| Compound | Symmetry | Case | Functional | Remark | Result | measured |
|---|---|---|---|---|---|---|
| Tb7PtI12 | R-3, no. 148 | - | r2SCAN+rVV10 | - | energy separation to the next valence band of the same spin 0.21 eV | - |
| Zr2Al3 | Fdd2, no. 43 | -3% biaxial strain in the (001) plane | rVV10 | - | cell volume per atom 18 Å3/atom | - |
| cotunnite-type ThS2 | - | - | r2SCAN+D4 | - | formation energy from the elements -2.3 eV per atom | formation enthalpy = -626.3 kJ/mol (298 K) |
| C21H14F2O2 | P-1, no. 2 | - | r2SCAN+rVV10 shifted to the HSE06 gap | - | n(589 nm) at 47° from c 1.65; refractive index at 589 nm for light polarized at 51° to a 1.88; n(589 nm) at 43° from c 2.33 | - |
| NaBaB5O9 | P2_1/c, no. 14 | - | DFT-r2SCAN | - | modulus of rigidity (G) 24.6 GPa; elastic modulus 60.1 GPa; Poisson's ratio (μ) 0.22; volumetric mass density 3.18 g cm⁻³; bulk modulus B 30.3 GPa; universal anisotropy factor AU 2.6 | density = 3.232 g/cm³ (calculated from X-ray cell, X-ray diffraction) |
| P-4m2 AlInAs2 (112) [zincblende (110)]/Ibam Ba2ZnAs2 (110) stack | - | - | r2SCAN+rVV10 with HSE06 band edges | - | VBM of the film relative to the substrate -0.874 eV; CBM of the film relative to the substrate -0.592 eV | - |
| ordered Mg0.5Zn0.5Se | Pmn2_1, no. 31 | selenium vacancy defect, site 2a at 0 0.43 0.13 | DD-RSH-CAM | - | (2+/0) level relative to the valence band maximum 2.12 eV; (2+/0) level's depth below the conduction band minimum 1.70 eV; (0/−) level relative to the valence band maximum 3.49 eV; (0/−) level's depth below the conduction band minimum 0.33 eV; (−/2−) level relative to the valence band maximum 3.75 eV; (−/2−) level's depth below the conduction band minimum 0.06 eV | - |
| Ba3Bi2(PO4)4(110) | C2/c, no. 15 | terminated by O (out of 3 O) over 2 O (out of 3 O) and Ba, from the bulk band edges | DFT-r2SCAN | - | surface electron affinity 1.9 eV | - |
| Y4Co2Sn5 | C2/m, no. 12 | - | DFT-r2SCAN | - | DOS near EF (about ±0.4 eV) 0.599 states/eV per atom | - |
| Zr2Ni2GaBi | I-42d, no. 122 | at 300 K | DFT-r2SCAN | - | lattice thermal conductivity along the a axis within a single 100 nm grain 5.4 W m-1 K-1; b-axis κph within one 100 nm crystallite 5.4 W m-1 K-1; phonon thermal conductivity in the c direction inside one 100 nm grain 4.3 W m-1 K-1 | - |
| BiCrGeO5 | Pbam, no. 55 | - | r2SCAN+U+rVV10 | - | volumetric mass density 7.42 g cm⁻³; energy relative to competing phases -12 meV per atom | - |
| BaSrAuP | F-43m, no. 216 | - | DFT-HSE06 | - | min. optical phonon freq. at Γ (imag. as negative) 68.23 cm⁻¹ | - |
| Bi2SbTe | R-3m, no. 166 | - | r2SCAN+rVV10 | - | volume-specific absorption cross-section σ_abs/V of a small sphere in H₂O (400–700 nm) 4.7 μm²/μm³; volume-specific absorption cross-section σ_abs/V of a small sphere in H₂O (700–1350 nm) 1.5 μm²/μm³ | - |
| HgZn4STe4 | R3m, no. 160 | +1% uniaxial strain along [1-100], other dimensions held | r2SCAN+D3(BJ) | - | strain energy per atom 0.713 meV per atom; uniaxial stress (+ tensile, − compressive) 0.820 GPa | - |
| C13H16I2N4O | P-1, no. 2 | - | r2SCAN+rVV10 | - | number of electrons in occupied 2p states per C atom 2.6; DOS-weighted average of E − E_VBM over occupied C 2p states -5.95 eV; number of electrons in occupied 1s states per H atom 0.6; DOS-weighted average of E − E_VBM over occupied H 1s states -6.59 eV; number of electrons in occupied 2p states per O atom 4.6; DOS-weighted average of E − E_VBM over occupied O 2p states -3.92 eV | - |
| Na3Sr2PaS6 | C2/m, no. 12 | - | r2SCAN+rVV10 | - | mean Bader charge on sodium atoms 0.87 e; mean Bader charge on strontium atoms 1.51 e; mean Bader charge on protactinium atoms 2.37 e; mean Bader charge on sulfur atoms -1.33 e | - |
| MoCo8 | I4/mmm, no. 139 | - | DFT-r2SCAN | - | magnetization M 1.5 μ_B/atom | - |
| β-W | - | Y at infinite dilution | DFT-r2SCAN | it replaces W | solution enthalpy referenced to the pure solute element 2.75 eV; ΔV on adding the solute 7.1 Å³ per solute atom | - |
| SrSnTeO6 | P312, no. 149 | tin on the strontium site | r2SCAN with HSE06 band edges | further charges may be stable | ZPL of the conduction-band-to-defect transition (initial charge state +2) 2.38 eV; reorganisation energy λ for electron capture by a centre of charge +2 0.92 eV; average phonon energy ⟨ħω⟩ for electron trapping at a defect of charge +2 48 meV; S (Huang–Rhys, lower bound) for e⁻ capture at q = +2 19.1; classical barrier for electron capture by multiphonon emission at a center of charge +2 0.57 eV; vertical emission energy for radiative electron capture by the +2 state 1.45 eV | - |
| Ti3Zn2Ga(110) | P4/mmm, no. 123 | 4.0 Å film | r2SCAN+D3(BJ)+SOC | - | workfunction 3.8 eV | - |
| BaSrCrSnO6 | F-43m, no. 216 | - | r2SCAN+U | - | abs(m_spin) on Cr (SOC) 1.73 μ_B; total ms (with SOC) 2.00 μB per formula unit | - |
| Na3Sr2EuBiSb2 | Amm2, no. 38 | Sb-121 Moessbauer spectrometry | r2SCAN+rVV10 | - | Sb Mössbauer shift δ (w.r.t. InSb) 1.48 mm/s; signed quadrupole coupling constant (QCC) of Sb -0.35 mm/s; zz component of the Sb electric-field-gradient tensor in its principal axis system 0.80 ×10²¹ V/m²; η of the EFG at Sb 0.36 | - |
| α-AgGaO2 | - | - | DFT-r2SCAN | - | cell volume per atom 12 Å3/atom | AgGaO2 (Pna21): volume = 13.59 Å³/atom (293 K, diffraction) |
| CsLiMnTe2 | I-4m2, no. 119 | - | r2SCAN+rVV10 | - | valence-band hole effective mass within the ab plane 1.3 m₀; mh* (∥ c) 0.52 m₀ | - |
| CsRuCl6 | R-3m, no. 166 | - | r2SCAN+rVV10 | - | Néel transition temperature 61 K; TMF 82 K; asymptotic Curie temperature -82 K; magnon band width 14 meV; highest magnon speed 8.2 km s⁻¹ | - |
| HfNiGa(10-10) | P-62m, no. 189 | terminated by HfNiGa over Ga | DFT-r2SCAN | - | workfunction 4.5 eV | - |
| AuAsS4 | P-1, no. 2 | - | r2SCAN+rVV10 | - | E above hull 110 meV per atom; cohesive energy of the solid 3.19 eV per atom; volumetric mass density 4.20 g cm⁻³; energy of formation including the spin-orbit interaction 0.001 eV per atom | - |
| Pd4Ag7Au | P-1 | - | DFT-r2SCAN | - | density of states at the Fermi level 0.30 per eV per atom | - |
| AlAsO4 | P3_121, no. 152 | - | r2SCAN shifted to the HSE06 gap | - | RI (long-wavelength limit) 1.59; electronic dielectric constant 2.53; n(589 nm) 1.61; Δn (long-wavelength limit) 0.008; birefringence Δn at 589 nm 0.008; Abbe's number 65 | refractive index = 1.596 (trigonal, at 589.6 nm) |
| Pt2CuAl | Fm-3m | - | GAM | - | min. optical phonon freq. at Γ (imag. as negative) 128.9 cm⁻¹ | - |
| Fe4Pt5Ag | P4/mmm | - | DFT-r2SCAN | - | spectral width of the hyperbolic regime 0.00 eV; absorptive part ε2 of the interband dielectric function averaged from 800 to 2500 nm 25 | - |
| K2Ge4O7 | P-3m1, no. 164 | - | DFT-HSE06 | - | calculated energy band gap 4.3 eV | - |